Simulation summary

According to PET-OMat-S+D3(BJ) (machine-learned potential), a free-standing 2D crystal of LaNbN2Cl2 (R3m) (1L) has a cleaving energy of 0.31 J/m².
At the PBE level, a (110) slab of orthorhombic tridymite (silicon(IV) oxide) (C2221) (thickness t = 8.8 Å) shows a surface electron affinity (EA) of 4.46 eV. When SiO2 (phase not stated) is measured, the surface electron affinity is 0.9 eV.
At the PBEsol on HSE06 bands + spin-orbit coupling level, MgO (Fm-3m) (+1.12% shear strain between [001] and [110]) shows an electron mobility (directional average, 300 K) of 296.2 cm²/Vs. Experiment gives unstrained MgO (rocksalt, Fm-3m) an electron mobility of 10 cm²/(V s) (300 K, Hall mobility).
According to HSE06, La2PdH2O2 (I4/mmm) has a computed direct gap E_g^dir of 1.69 eV.
At the PBEsol level, TiSi2C3 (P3m1) (ε_biax = +1.5% in the (0001) plane) shows a strain energy per atom of 6.592 meV per atom and a mean in-plane normal stress in the tension-positive convention of 6.529 GPa.
At the MACE-MPA-0 (machine-learned potential) level, cubic trilithium antimonide (-2.25% uniaxial strain parallel to [111]) shows a strain energy per atom of 2.852 meV per atom and a uniaxial stress σ (positive in tension) of -2.364 GPa.
According to PET-OMAD-S+D3(BJ) (machine-learned potential), a free-standing 2D crystal of ZrPCl (P3m1) (thickness of 3 layers) has a cleaving energy of 0.62 J/m².
According to r2SCAN, Sr2PO3N (C2/m) has a ρ of 4.62 g/cm3, a formation energy with respect to competing phases of 62 meV per atom and an E_coh per atom of 5.48 eV/atom.
According to PBE, LaZr6S8 (R-3) has a magnetization M of 0.00 Bohr magnetons per atom.
At the rev-vdW-DF2 level, Hg4ScF5 (Cmmm) shows a formation enthalpy of -2.09 eV/atom.
According to r2SCAN+D4, monoclinic aluminum orthoniobate (C2/m) has a magnetization M of 0.00 Bohr magnetons per atom.
According to r2SCAN, TlAgMg2F6 (Fm-3m) has a volume of 12.8 A^3/atom.
At the r2SCAN0 level, elpasolite Rb2NaAlF6 (Fm-3m) shows a computed direct gap E_g^dir of 10.93 eV, a ρ of 4.00 g/cm3 and a formation energy with respect to competing phases of -46 meV per atom.
According to r2SCAN, Ge, doped with 10^18.3 cm⁻³ Ga, grown at 575 °C (remark: in holes, at the solubility limit) has a log10 of the doping limit per cubic centimeter of 20.73.
At the r2SCAN level, osmium monoboride (P63/mmc) shows a shear elastic modulus of 159 GPa and an elastic modulus of 416 GPa.
At the HSEsol level, Pb3Zr2TiO9 (Pm) (ε_biax = -1% in the (001) plane) shows a computed E_g of 3.82 eV.
According to WC, barium fluorogermanate (R-3m) has a volume of 13.7 A^3/atom. When it is measured, the volume is 13.63 Å³/atom (diffraction).
According to PBE, ordered Sc0.5Al0.5N (P4/mmm) has a computed minimum vertical band gap of 0.725 eV.
According to PET-OMAD-S (machine-learned potential), ordered Hf0.5Ti0.5NiSn (P-4m2) has a volume of 17.6 A^3/atom.
According to r2SCAN, Re2Ir (Pnma) has a magnetization M of 0.00 Bohr magnetons per atom.
According to r2SCAN+U, scaled to measurement, CdSO4 (Cmcm) has a Mn²⁺ emission energy (r2SCAN+U) of 2.13 eV.
According to PBEsol, OsO2 (P42/mnm) (-4.5% biaxial strain in the (110) plane, other dimensions held) has a ⟨d_NN⟩ of 1.885 Å, a smallest first-neighbour distance of osmium of 1.855 Å and a longest Os–neighbour distance in the first coordination sphere of 1.955 Å.
According to r2SCAN+U, Li2CoRhO4 (Pm) (no spin) has a computed E_g of 1.60 eV.
According to HSE06, Mn3O(CN2)2 (R-3m) has a computed direct gap E_g^dir of 3.33 eV.